When cubic Ti6ZnIn (space group Pm-3) is calculated with r2SCAN, the Bader volume averaged over Ti sites is 14.5 Å³, the Bader volume averaged over Zn sites is 22.6 Å³ and the Bader volume averaged over In sites is 26.6 Å³.
We ran r2SCAN on cubic ordered Al0.75Ga0.25Te (space group Pm-3m) and found that its density of states within about 0.4 eV of the Fermi energy is 0.340 states/eV per atom and its Γ-point frequency of the computational cell's topmost phonon branch is 150.3 cm^-1.
Experimentally, CrPt3 (Pm-3m) has an ordered moment of 2.88 μB (for Cr, polarized neutron diffraction). We ran HISS on L12-ordered CrPt3 and found that its density of states within about 0.2 eV of the Fermi energy is 0.760 states/eV per atom, its spin polarisation near the Fermi level is 55.35 % and its largest atomic spin magnetic moment is 3.599 μ_B.
We ran r2SCAN on Ca3Rh6Ge5 (space group Pmmn) and found that its per-atom electron population of the occupied Rh(4d) states is 8.5, its Rh 4d-band center vs. E_F (occupied states) is -2.71 eV, its per-atom electron population of the occupied Ge(4s) states is 1.5, its Ge 4s-band center vs. E_F (occupied states) is -9.14 eV, its per-atom electron population of the occupied Ge(4p) states is 2.9 and its Ge 4p-band center vs. E_F (occupied states) is -3.43 eV.
When Ni(111) on a BaWO4(101) (scheelite type) substrate is calculated with r²SCAN+rVV10, the interfacial distance is 2.22 Å.
We ran r2SCAN on monoclinic La8Ir4In (space group C2/m) and found that its per-atom electron population of the occupied In(5s) states is 1.4, its In 5s-band center vs. E_F (occupied states) is -5.11 eV, its per-atom electron population of the occupied In(5p) states is 2.2 and its In 5p-band center vs. E_F (occupied states) is -1.04 eV.
When monoclinic Ba2ZnSi2O7 (space group C2/c) (T/K = 300) is calculated with r2SCAN, the lattice thermal conductivity (k_L) is 3.2 W/m·K, the lattice thermal conductivity κ_l in the absence of isotopic disorder is 3.2 W/m·K, the κ_L at 100 nm grain size is 2.3 W/m·K, the thermal diffusivity due to phonons is 1.6 mm²/s, the C_V per unit volume is 2.01 MJ/(m³ K) and the heat-capacity-weighted anharmonic phonon linewidth as a percentage of frequency is 2.5.
We ran r²SCAN+rVV10 on C10H14GeN6O4 (space group C2/c) and found that its electron mass 11° off the ab-plane normal is 1.8 m_e, its electron effective mass along a direction 11° from [100] is 3.7 m_e and its electron effective mass along [010] is 32 m_e.
We ran r²SCAN+rVV10 and r²SCAN on tetragonal Hg2GeSe4 (space group I-4) (remark: signs depend on the cell's orientation) and found that its e14 component of the piezoelectric stress tensor is 0.39 C m⁻², its e15 component of the piezoelectric stress tensor is -0.02 C m⁻², its e31 component of the piezoelectric stress tensor is -0.08 C m⁻² and its e36 component of the piezoelectric stress tensor is 0.32 C m⁻².
We ran HSE06 with spin–orbit coupling on cinnabar-type HgTe and found that its n_i(600 K) is 8.7e+15 per cm³ and its n_i(900 K) is 3.2e+17 per cm³.
When orthorhombic LaTiAsO2 (space group Cmcm) (T/K = 600) is calculated with r2SCAN, the cubic-to-harmonic force ratio in percent at classical thermal displacements is 23, the Γ_4ph as a percentage of Γ_total for heat-carrying phonons is 16 and the percentage contribution of tunneling to thermal conductivity is 8.
We ran r2SCAN on fcc ScH2 and found that its imaginary part of the dielectric constant due to interband transitions at 3 eV is 9.7 and its imaginary part of the dielectric constant due to interband transitions at 5 eV is 4.8.
When KAmPo2 (space group R-3m) is calculated with r²SCAN+rVV10, the Am-projected spin moment magnitude from a calculation with spin-orbit coupling is 6.16 μ_B and the Po-projected spin moment magnitude from a calculation with spin-orbit coupling is 0.11 μ_B.
We ran r2SCAN on V4CoRh4 (space group I4/mmm) and found that its V–Co nearest-neighbor distance is 2.58 Å and its V–Rh nearest-neighbor distance is 2.59 Å.
We ran r2SCAN on orthorhombic LaMg5Cu2 (space group Immm) and found that its volume-normalized absorption cross section of a small nanosphere in water (400–700 nm) is 22 μm²/μm³ and its volume-normalized absorption cross section of a small nanosphere in water (700–1350 nm) is 3.9 μm²/μm³.
We ran r2SCAN on hexagonal Lu2O2S (space group P63/mmc) and found that its lowest Γ-point phonon frequency excluding acoustic modes (imaginary reported as negative) is 75.35 cm^-1, its directionally averaged lattice thermal conductivity κ_L at room temperature is 16.07 W/m·K, its κ_L perpendicular to c at room temperature is 18.23 W/m·K, its phonon thermal conductivity along the c-axis at room temperature is 11.75 W/m·K and its isotropic average of the lattice thermal conductivity tensor at room temperature in the absence of isotopic disorder is 16.12 W/m·K.
When orthorhombic La3Ti2O4N3 (space group Immm) is calculated with r2SCAN, the convex hull distance ΔE_hull is 33 meV atom⁻¹, the energy of cohesion is 6.68 eV per atom and the D_calc is 6.43 g/cm^3.
When amorphous germanium-antimony-selenium (10 at.% Ge, 24 at.% Sb and 66 at.% Se) is calculated with r²SCAN+rVV10 (remark: a learned potential made the glass; this method failed its lab check; its conductivities tend to be low), the κ_AF(100 K) is 0.135 W/m·K, the κ_AF(150 K) is 0.142 W/m·K, the κ_AF(200 K) is 0.145 W/m·K, the κ_AF(250 K) is 0.147 W/m·K, the κ_AF(400 K) is 0.149 W/m·K and the κ_AF(500 K) is 0.149 W/m·K.
When K3ScSb2S6 (space group C2/m) is calculated with r2SCAN, the r2SCAN gap without SOC is 1.76 eV.
As measured, FeTe2 (Pnnm) has a band gap of 0.92 eV (marcasite, polycrystal, thermal gap, from data above 600 K). When marcasite FeTe2 is calculated with HSE06, the calculated bandgap is 1.09 eV.
We ran HSE06 on tetragonal Ag2InAsTe4 (space group I-4) and found that its calculated smallest direct gap is 1.33 eV, its calculated band gap including spin-orbit coupling is 0.92 eV and its calculated SOC-corrected minimum direct gap is 1.25 eV.
When monoclinic NaAgCl5 (space group C2/c) is calculated with r²SCAN+rVV10, the minimum Cl–Cl interatomic distance is 2.04 Å, the Ag–Cl nearest-neighbor distance is 2.39 Å and the Na–Cl nearest-neighbor distance is 2.70 Å.
We ran r²SCAN+rVV10 on the (111) face of monoclinic ordered Cd0.375Zn0.625Br2 (space group P2/m) and found that its surface energy σ is 0.19 J/m^2.
We ran r²SCAN+rVV10 on orthorhombic YAl (space group Cmcm) (remark: the magnetic order is undecided) and found that its magnetic moment per atom is 0.20 μ_B/atom.
When In0.25Ga0.75As/In0.125Al0.875P on GaAs(001) is calculated with HSE06 with spin–orbit coupling, the CBO (In0.125Al0.875P − In0.25Ga0.75As) is 0.0683 eV, the VBO (In0.25Ga0.75As − In0.125Al0.875P) is 0.931 eV, the calculated band gap E_g of In0.25Ga0.75As is 0.950 eV and the calculated band gap E_g of In0.125Al0.875P is 1.95 eV.
When LaZr2Fe9 (space group R-3m) is calculated with r2SCAN, the minimum Fe–Fe interatomic distance is 2.47 Å, the Zr–Fe nearest-neighbor distance is 2.90 Å and the La–Fe nearest-neighbor distance is 2.93 Å.
We ran r2SCAN on Pt2InSe3 (space group P-3m1) and found that its total DOS at the Fermi energy calculated with SOC is 0.25 per eV per atom.
We ran r²SCAN+rVV10 on a self-trapped electron polaron in tetragonal AgIn3P2Te2 (space group P-4m2) (remark: no self-trapped carrier was found) and found that its trapping energy E_trap is 0.00 eV.
When the Ag_Cr + Cr_Ag antisite pair in cubic AgCr2S4 (space group Fd-3m) (charge: 0) is calculated with r2SCAN, the close anti-site pair energy is 1.44 eV.
We ran r2SCAN on rhombohedral Mg3MoH6 (space group R-3) and found that its per-atom electron population of the occupied Mo(4d) states is 6.4, its occupied Mo 4d band center relative to the valence band maximum is -1.77 eV, its per-atom electron population of the occupied H(1s) states is 1.4 and its occupied H 1s band center relative to the valence band maximum is -5.89 eV.
We ran r²SCAN+rVV10 on monoclinic Cs6H3IBr2 (space group C2/m) and found that its V_zz(I) is 3.57 ×10²¹ V/m², its quadrupole asymmetry parameter for iodine is 0.37, its I quadrupolar coupling magnitude is 59.4 MHz, its maximum iodine nuclear quadrupole resonance (NQR) frequency is 17.4 MHz, its V_zz(Br) is 2.18 ×10²¹ V/m² and its quadrupole asymmetry parameter for bromine is 0.15.
We ran r²SCAN+U+rVV10 on CrSbF10 (space group P21/c) and found that its effective density of states in the valence band at room temperature is 1.2e+21 per cm³, its energy separation to the next valence band of the same spin is 0.00 eV and its ΔE to VB top of opposite spin is 0.55 eV.